Simulation summary

trigonal Mg<sub>4</sub>Hg<sub>2</sub>SeTe<sub>5</sub> (space group P3m1, No. 156) was studied in DFT-HSE06, where its calculated lowest direct bandgap equals 0.696 eV. NaGaTe2 (space group I4/mcm) was studied in BEEF-vdW, where its calculated lowest direct bandgap equals 0.322 eV. Within DFT-HSE06, monoclinic ordered Mg<sub>2</sub>Cd<sub>0.5</sub>Hg<sub>0.5</sub>BeSe<sub>4</sub> (space group Pm, No. 6) is found to have a calculated lowest direct bandgap of 2.066 eV. Within HLE17, fergusonite LaNbO4 (space group C2/c) (+2.4% biaxial strain in the (001) plane, other dimensions held) is found to have a calculated lowest direct bandgap of 2.801 eV. Experimentally, unstrained LaNbO4 (monoclinic fergusonite, C2/c) has a band gap of 4.35 eV (powder, UV-vis diffuse reflectance). Within DFT-HSE06, SrGeF (space group R-3m) (+6.75% shear strain between [1-100] and [11-20]) is found to have a calculated lowest direct bandgap of 0.972 eV, a strain energy E<sub>s</sub> of 11.16 meV atom⁻¹ and a τ of 2.499 GPa. rhombohedral BiAlZn<sub>2</sub>O<sub>6</sub> (space group R3, No. 146) was studied in r2SCAN0, where its calculated lowest direct bandgap equals 3.317 eV. rhombohedral Ca<sub>2</sub>BO<sub>3</sub>F (space group R-3c, No. 167) was studied in B3LYP, where its calculated lowest direct bandgap equals 5.385 eV, its Voigt–Reuss–Hill shear modulus equals 9.56 GPa, its Hill Young's modulus E<sub>H</sub> equals 27.09 GPa, its elastic stiffness c11 equals 83.37 GPa, its elastic stiffness c12 equals 40.72 GPa and its elastic stiffness c13 equals 42.13 GPa. The (110) surface of Ba2GeO2Te2 (space group P21/m) (9.3 Å film) was studied in HSE12s, where its calculated lowest direct bandgap equals 1.667 eV. orthorhombic Si<sub>2</sub>CN<sub>4</sub> (space group Aea2, No. 41) (+0.75% shear strain between [001] and [100]) was studied in Hartree-Fock, where its calculated lowest direct bandgap equals 13.01 eV. trigonal ordered Hg<sub>0.25</sub>Cd<sub>0.75</sub>S<sub>0.25</sub>Te<sub>0.75</sub> (space group P3m1, No. 156) (on the lattice of HgZn3STe3) was studied in MS-B86bl, where its calculated lowest direct bandgap equals 0.178 eV. Within N12-SX, MgCd4Se5 (space group I-4m2) is found to have a calculated lowest direct bandgap of 1.875 eV. BeMg4Te5 (space group I-4) was studied in DFT-HSE06, where its calculated lowest direct bandgap equals 3.398 eV. C13H10N4O5 (space group C2) (at 1 GPa) was studied in HISS, where its calculated lowest direct bandgap equals 3.217 eV. Pb3CdS2Se2 (space group R3m) (-2.25% biaxial strain in the (11-20) plane) was studied in evGW0@r2SCAN, where its calculated lowest direct bandgap equals 0.921 eV. cubic LiKSO<sub>4</sub> (space group F-43m, No. 216) was studied in PBEsol+D3(BJ), where its calculated lowest direct bandgap equals 4.972 eV. Within DFT-HSE06, tetragonal Pb<sub>4</sub>CdS<sub>5</sub> (space group I4/mmm, No. 139) (+2% uniaxial strain along [100], other dimensions held) is found to have a calculated lowest direct bandgap of 1.378 eV, a strain energy E<sub>s</sub> of 2.379 meV atom⁻¹ and a uniaxial stress σ (positive in tension) of 1.603 GPa.